## Rb2SrOs2O7 in I4/mmm
r²SCAN results
electron eff. mass (ab plane): 0.58 m₀

## MnV₃Sb₂P₆O₂₄ in P1, triclinic
r2SCAN+U results
hole mass mh at 5 degrees from [111]: 16 m₀
hole band mass in a direction inclined at 12° to [100]: 22 m₀
hole mass mh at 12 degrees from [011̄]: 31 m₀

## Ibam SiS2(010) on I-42m Cu2CdGeTe4(001)
r2SCAN+rVV10 with HSE06 band edges results
VBO (film − the substrate): -2.50 eV
CBO (film − the substrate): 0.85 eV

## ordered Cd₀.₂₅Zn₀.₇₅Se in P4̄m2, tetragonal, F_Se, Wyckoff position 2g (0, 0.5, 0.14), chemical potential limit giving the lowest defect formation energy
r2SCAN+rVV10 with HSE06 band edges results
remark: further charges may be stable
E_f(q = +1, EF = E_VBM): 0.10 eV
E_f(q = 0, EF = E_VBM): 1.52 eV
E_f(q = -1, EF = E_VBM): 2.79 eV

## Pb₄AgCs₃ in Pmmn, orthorhombic
r²SCAN results
volume: 46.1 Å³/atom

## Sc₂CuO₄ in I4₁/amd, tetragonal
r²SCAN results
volume: 11.8 Å³/atom

## ordered W₀.₅Mo₀.₅S₀.₅Se₁.₅, Vac_Se× (site 1 of 3) in a sheet, 36-site supercell, all Δμ = 0 relative to the elemental phases
PET-OMAD-S+D3(BJ) (machine-learned potential) results
defect formation enthalpy ΔHf: 2.69 eV

## hexagonal GeO₂, Ga_Ge
HSE06 results
photoluminescence linewidth at 300 K for recombination of a conduction-band electron with the defect in charge state 0: 0.75 eV

## AlNiRu in P3m1, trigonal
MS-B86bl results
D(E) averaged from about 0.2 eV below to about 0.2 eV above EF: 0.907 states/eV per atom
electron spin polarization in an energy window around EF: -27.02 %
largest local magnetic moment (spin contribution): 0.598 μB

## MoNbSi₂ in Imm2, orthorhombic
r²SCAN results
density ρ: 6.359 g/cm^3
average distance from each atom to its closest neighbor: 2.512 Å
a: 3.292 Å
cell parameter along the b axis: 3.437 Å
c-axis lattice parameter: 11.31 Å
⟨d⟩ from the Si site to its 6 NNs: 2.549 Å

## PbScO2F in P4mm
HSE06 results
calculated minimum direct band gap: 3.84 eV
calculated band gap in the presence of spin-orbit coupling: 3.38 eV
calculated lowest direct bandgap including spin-orbit interaction: 3.55 eV

## ScPdTeO₆ in P4₂nm, tetragonal, (001) surface plane, PdO₂-terminated, with TeO₂ beneath and, on the other side, ScO₂-terminated, with TeO₂ beneath
r²SCAN results
average surface energy: 1.35 J/m²

## CrGaMgO₄ in P4₁22, tetragonal
HSE06 results
calculated minimum direct band gap: 4.83 eV

## ZnTi₄PN₂ in P6̄m2, hexagonal
r²SCAN results
dip position in the reflection spectrum: 560 nm
reflectance R(λ_dip): 49 %

## ordered PbSe₀.₅Te₀.₅ in Pmn2₁, orthorhombic, lattice parameters set to Sn₂SeTe values
r2SCAN+rVV10 results
calculated Eg (direct): 0.355 eV
measured: unstrained PbSe0.5Te0.5 (alloy, Fm-3m): band gap = 0.3 eV (300 K, optical gap)

## Cs3LaTe2O9 in P63/mmc
r²SCAN results
formation energy relative to the convex hull: 0.0 meV atom⁻¹
atomisation energy per atom: 4.33 eV/atom
density ρ: 5.98 g/cm^3
DFT+SOC formation energy: -1.911 eV/atom

## In₃KCl₆ in P2₁/c, monoclinic
r2SCAN+rVV10 results
hole effective mass at 2° from the normal to the bc plane: 3.8 m₀
hole mass transverse to that direction: 2.7 m₀

## beta-Ga2O3 in C2/m, Be on Ga's site next to N on O's site
r²SCAN results
lowest total energy found for defects 3.4 Å apart minus that of the nearest pair in the -2 charge state: -0.62 eV
lowest total energy found for defects 3.57 Å apart minus that of the nearest pair in the -2 charge state: -0.61 eV
lowest total energy found for defects 4.23 Å apart minus that of the nearest pair in the -2 charge state: -0.62 eV
lowest total energy found for defects 4.34 Å apart minus that of the nearest pair in the -2 charge state: -0.67 eV
lowest total energy found for defects 4.41 Å apart minus that of the nearest pair in the -2 charge state: -0.74 eV

## R3m GeTe(11-20) on R-3m Sb2Te2Se(0001)
r2SCAN+rVV10 with HSE06 band edges results
VBO (film − the substrate): 0.0424 eV
CBO (film − the substrate): 0.541 eV

## MnRuIr4 in Pmmm
r²SCAN results
avg. Bader vol. (Mn): 9.4 Å³
avg. Bader vol. (Ru): 12.7 Å³
avg. Bader vol. (Ir): 15.3 Å³

## Au₃SrBa in Cmcm, orthorhombic
r²SCAN results
colour parameter L*: 72
a* (CIELAB colour): 3
CIELAB b*: 6
C*: 7

## NbSnSi6C4Ge4 in Amm2
PBEsol results
formation energy from the elements: 0.30 eV/atom

## ZnPdYLa in Amm2, orthorhombic
r²SCAN results
colour parameter L*: 76
a* (CIELAB colour): 5
CIELAB b*: 4
C*: 7

## Sc₃LaO₆ in R3̄, rhombohedral, lattice parameters set to YSc₃O₆ values
HSE06+BSE results
remark: doubtful
EB of the lowest-lying direct exciton: 0.703 eV
energy of the first bright exciton: 5.176 eV
real part of the complex refractive index at 589 nm with excitonic effects: 2.118